Simulation summary

Compound & Space group & System & lab value & Theory & Coefficient of the T-linear term in the electronic heat capacity [mJ/(mol K²)] \\
\hline
PdRh & P$\bar{3}$m1 & - & - & PBEsol+DMFT & 9.960 \\
CuTiZr$_2$ & P4/mmm & - & - & PBEsol+DMFT & 7.724 \\
Ni$_3$PdPt & Imm2 & - & - & PBEsol+DMFT & 64.45 \\
La2NiCuO6 & R-3 & (11-20) surface, 5.4 Å film & - & PBEsol+DMFT & 40.99 \\
Ti2WSi2 & P4/mbm & - & - & PBEsol+DMFT & 4.255 \\
gamma-CuTi & - & - & Cu0.5Ti0.5 (alloy, amorphous): Sommerfeld coefficient = 4.24 mJ/(mol K²) (melt-spun ribbon, pulse calorimetry) & PBEsol+DMFT & 3.390 \\
NiAs-type NbS & - & - & - & PBEsol+DMFT & 3.556 \\
FeCo9Ni2 & P3m1 & - & - & PBEsol+DMFT & 160.3 \\
FeS & P63/mmc & - & FeS (P4/nmm): Sommerfeld coefficient = 5.1 mJ/(mol K²) (at a low temperature, from the heat capacity, on a single crystal) & PBEsol+DMFT & 7.964 \\
Ni$_9$ScY$_2$ & R$\bar{3}$m & - & - & PBEsol+DMFT & 50.54 \\
Fe$_3$Cd$_2$Ge & R$\bar{3}$m & - & - & PBEsol+DMFT & 148.02 \\
CoVGe & P6$_3$/mmc & -2.4% (0001) biaxial strain & - & PBEsol+DMFT & 11.358 \\
Ti3AuN & Pm-3m & +2% biaxial strain in the (001) plane & - & PBEsol+DMFT & 23.490 \\
Ti$_2$Zr$_3$N$_5$ & I4/mmm & (001) slab, d$_{slab}$ = 11.1 Å & - & PBEsol+DMFT & 11.60 \\
MoW$_2$ZrN$_2$ & P4mm & (110) slab, d$_{slab}$ = 8.5 Å & - & PBEsol+DMFT & 10.182 \\
NbVP$_2$ & Pmc2$_1$ & - & - & PBEsol+DMFT & 5.920 \\